K2FeGe3Se8 (P21) / RPBE (remark: it relaxed far from the starting structure) / local spin moment on Fe 3.22 μ_B
spinel FeCr2S4 (Fd-3m) / optB86b-vdW / local spin moment on Fe 2.86 μ_B / local spin moment on Cr 2.52 μ_B; vs experiment: ordered moment = 4.2 μB (powder, for Fe, neutron diffraction), ordered moment = 2.64 μB (for Cr, at 4 K, by neutron diffraction, on a powder)